Simulation summary

When Cu5Au5Sn2 [P2] (external pressure of 10 GPa) is calculated with hybrid DFT (HSE06), the mean density of states in a window of roughly ±0.4 eV centred on EF is 0.222 states/eV per atom.
In experiments on SiC (4H, P63mc) at ambient pressure, the band gap is 3.26 eV (indirect). We ran r2SCAN0 on 4H-SiC [P63mc] (at 5 GPa) and found that its theoretical band gap Eg is 4.14 eV.
When holes in RbF·H2O [Pnma] is calculated with HSE06 + spin-orbit coupling (remark: The holes are so heavy that they may hop rather than move in bands, which the calculation assumes), the S (600 K, doping 1e+18 cm⁻³) is 855 μV/K, the S (600 K, doping 1e+19 cm⁻³) is 656 μV/K, the S (600 K, doping 1e+20 cm⁻³) is 458 μV/K and the S (600 K, doping 1e+21 cm⁻³) is 259 μV/K.
When RbNa2SbS4 [I-42m] is calculated with r2SCAN+rVV10, the zz component of the S electric-field-gradient tensor in its principal axis system is 19.4 ×10²¹ V/m², the S quadrupolar asymmetry parameter ηQ is 0.03, the absolute value of eQV_zz/h at the sulfur nucleus is 32.5 MHz and the maximum sulfur nuclear quadrupole resonance (NQR) frequency is 16.2 MHz.
When RaTcF6 [R-3m] is calculated with DFT (r2SCAN), the me* is 40.00 m₀.
When the (010) Mg2Ni7 surface [C2/m] is calculated with DFT (r2SCAN), the surface energy γ is 1.80 J/m^2.
When Na6IrO6 [R-3] is calculated with DFT (r2SCAN), the Ir spin moment magnitude (with SOC) is 1.15 Bohr magnetons and the O spin moment magnitude (with SOC) is 0.16 Bohr magnetons.
We ran DFT (PBEsol) on MgCu4Zn2Ga [P4/mmm] and found that its lowest ω_opt(Γ) (< 0 if imaginary) is 39.87 cm-1.
When InS [P6_3/mmc] (calculated at 600 K) is calculated with r2SCAN+rVV10, the phonon thermal conductivity is 4.7 W/(m K), the isotope-pure lattice thermal conductivity (LTC) is 4.7 W/(m K), the lattice thermal conductivity κL for 100 nm grains is 3.1 W/(m K), the lattice thermal diffusivity (D_lat) is 3.1 mm²/s, the CV per unit volume is 1.53 MJ/(m³ K) and the heat-capacity-weighted phonon–phonon linewidth in per cent of frequency is 1.8.
When Ag2GeS3 [Cmc2_1] is calculated with DFT (r2SCAN), the thermal expansion coefficient along the a axis at 300 K is 8.2 10⁻⁶/K, the αb (300 K) is 22.0 10⁻⁶/K and the lattice thermal expansion coefficient (1/c)(dc/dT) at 300 K is -9.8 10⁻⁶/K.
We ran hybrid DFT (HSE06) on CdZn3Be4Se8 [P-42m] (carriers: holes) and found that its minimum effective mass of holes over all directions at the HSE06 level is 0.46 m₀, its maximum effective mass of holes over all directions with the HSE06 hybrid functional is 0.71 m₀, its assured valence-band density of states effective mass at the HSE06 level is 0.45 m₀, its valence-band Nv*K* at the HSE06 level is 0.8, its assured hole complexity factor calculated with the HSE06 hybrid functional is 0.8 and its smallest HSE06-calculated vertical energy distance from the hole band to the next band near the VB edge is 0.14 eV.
When the point defect P_{Si} in SrSi7P10 [P1] (1a site at (0.67, 0.38, 0.17)) is calculated with hybrid DFT (HSE06) (remark: further charges may be stable), the (+/-) defect level above the top of the valence band is 1.18 eV and the (+/-) defect level below the bottom of the conduction band is 0.19 eV.
We ran r2SCAN+U+rVV10 on Na3Li3MnI8 [R-3m] and found that its energy above the convex hull is 9 meV atom⁻¹, its mass density is 4.15 g/cc and its formation enthalpy with spin-orbit coupling is -1.280 eV/atom.
When Y2ZrAu6 [C2/m] is calculated with DFT (r2SCAN), the D(EF) is 0.38 per eV per atom.
Experimentally, unstrained Ti2Pd (I4/mmm) has a volume of 16.00 Å³/atom (diffraction). We ran DFT (LDA) on MoSi2-type Ti2Pd (-1.5% strain applied along the [100] axis) and found that its V/N is 15.0 A^3/atom.
We ran DFT (r2SCAN) on Sc8CTe3S3 [R-3m] and found that its Sc 3d partial density of states at the Fermi level per eV per Sc atom is 0.74, its C 2p partial density of states at the Fermi level per eV per C atom is 0.017, its Te 5s partial density of states at the Fermi level per eV per Te atom is 0.005, its Te 5p partial density of states at the Fermi level per eV per Te atom is 0.051 and its S 3p partial density of states at the Fermi level per eV per S atom is 0.036.
We ran a dielectric-dependent hybrid + spin-orbit coupling on K0.5Na0.5Ta0.5Nb0.5O3/Ba0.5Sr0.5TiO3 on SrTiO3(001) (remark: this method failed a lab check: barrier for electrons) and found that its conduction band offset Ec(Ba0.5Sr0.5TiO3) − Ec(K0.5Na0.5Ta0.5Nb0.5O3) is 0.166 eV.
When a film of cubic ScF3(110) on cubic AlP(110) is calculated with r2SCAN+rVV10, the work of separation W_sep is 1.55 J/m^2, the d_min (film–substrate) is 1.77 Å and the interface dipole potential is 0.263 eV.
We ran DFT (r2SCAN) on InAl3PSb3 [R3m] (at the lattice parameters of GaAl3PSb3) and found that its theoretical band gap Eg is 0.83 eV.
When Na2GaCrO4 [P2/m] is calculated with r2SCAN+U, the magnetic moment is 0.00 μB/atom.
We ran DFT (r2SCAN) on NaLiGd2F8 [Cmcm] and found that its average spin moment per Gd atom including induced moments is 7 Bohr magnetons.
We ran DFT (r2SCAN) on YZr4Co5 [P4/mmm] and found that its average QTAIM charge of Y is 1.44 e, its average QTAIM charge of Zr is 1.37 e and its average QTAIM charge of Co is -1.38 e.
We ran DFT (r2SCAN) on Mo2Pd3Pt2 [C2/m] and found that its V/N is 15.0 A^3/atom.
When Tl2NbI4Br2 [C2/m] is calculated with hybrid DFT (HSE06), the maximum magnitude of the atomic-sphere moment μ(Nb) is 0.67 Bohr magnetons.